ordered Pt5Al0.5Ga0.5As (I4/mmm) by BEEF-vdW => mean atomic volume 16.3 A^3/atom
InGa2AlO6 (Pna21) by r2SCAN => mean atomic volume 10.8 A^3/atom
MnCdZnO3 (P-3m1) by r2SCAN+rVV10 (remark: not the ground state) => mean atomic volume 11.1 A^3/atom
SnSi (P21) by MACE-MPA-0 (machine-learned potential) => mean atomic volume 24.0 A^3/atom
Sr2PtAu3 (Pmm2) by r2SCAN => mean atomic volume 25.1 A^3/atom
Cs2RbRuF6 (Fm-3m) by r2SCAN => mean atomic volume 20.1 A^3/atom
ordered InAs0.8Sb0.2 (I-4m2), +2.4% [001] uniaxial strain by GFN1-xTB (tight binding) => mean atomic volume 29.5 A^3/atom
211 MAX phase Cr2AlC by rVV10 => mean atomic volume 11.3 A^3/atom
Ba5Pd2Ga (I4/mcm) by r2SCAN => mean atomic volume 36.9 A^3/atom
TaRe2S2Se4 (P3m1) by r2SCAN+D3(BJ) => mean atomic volume 20.6 A^3/atom
K3GaF6 (P2_1/c) by r2SCAN => mean atomic volume 16.1 A^3/atom [experimental value: K3GaF6 (Fm-3m): volume = 16.26 Å³/atom (diffraction)]
Cs2NaP (P6_3/mmc) by HSE06 (remark: doubtful: it relaxed to a cell whose proportions differ from the given one's by over 8%) => mean atomic volume 43.3 A^3/atom
ilmenite-type NaNbO3 (R-3) by r2SCAN => mean atomic volume 12.8 A^3/atom [experimental value: volume = 12.83 Å³/atom (diffraction)]
Sc4Si3 (I-43d) by r2SCAN => mean atomic volume 19.6 A^3/atom
PtCd2In (P42/mnm) by r2SCAN+rVV10 => mean atomic volume 22.4 A^3/atom
ScAg2O4 (I4_1/a), biaxially strained by +2% in the (001) plane by PBEsol => mean atomic volume 11.6 A^3/atom
SrHTe (R3m) by r2SCAN+rVV10 => mean atomic volume 25.4 A^3/atom
Hf2FeSi (Pmmn) by MACE-MPA-0 (machine-learned potential) => mean atomic volume 16.7 A^3/atom
La6Mg5Ag (Cmmm) by r2SCAN => mean atomic volume 30.8 A^3/atom
Mg14CrCu (Amm2) by r2SCAN => mean atomic volume 21.1 A^3/atom
TeSe (P3221) by HSE06+D3 => mean atomic volume 27.9 A^3/atom
Gd2AgZn (P4/mmm), -1% biaxial strain in the (001) plane by PBEsol => mean atomic volume 22.6 A^3/atom
BiGaWO6 (P312) by PET-OMAD-S+D3(BJ) (machine-learned potential) => mean atomic volume 12.4 A^3/atom
CO2 (R-3m), at 0.5 GPa by r2SCAN+D3(BJ) => mean atomic volume 13.1 A^3/atom [experimental value: CO2 (Pa-3) at ambient pressure: volume = 14.82 Å³/atom (150 K, diffraction)]